First-principles data

compound  symmetry  observed  method  result
Sc₈P₃Te₃S  R3̄m  -  DFT-r2SCAN  reflectance trough wavelength 480 nm; dip reflectance 31 %
CaSrF2  R-3m  -  DFT (LDA)  ΔHf -3.23 eV/atom
Y211 (BaY₂CuO₅)  Pnma  formation enthalpy = -2660 kJ/mol (orthorhombic Pnma, 298 K, dissolution calorimetry)  B3LYP  ΔHf -2.98 eV/atom
Y₅MgCu₄  P4/mmm  -  DFT-r2SCAN  optical reflectivity R at 450 nm 41 %; optical reflectivity R at 550 nm 48 %; optical reflectivity R at 633 nm 52 %; optical reflectivity R at 650 nm 54 %
orthorhombic yttrium orthoaluminate  -  YAlO3 (P63/mmc): volume = 12.34 Å³/atom (diffraction)  r2SCAN+D3(BJ)  average volume per atom 10.1 Å³/atom
La₂Ni₂SnSiC₂  P4mm  -  PET-OMat-S (machine-learned potential)  softest optical mode frequency at q = 0 (negative if unstable) 83.12 1/cm
P-3m1 TiSe2(0001) on Pn-3m Cu2O(111)  -  -  r2SCAN+rVV10  d_min (film–substrate) 2.37 Å; dipole potential step across the interface 0.52 eV
Rb3AlO3  C2/m  -  DFT-r2SCAN  modulus of elasticity in shear 14 GPa; E 37 GPa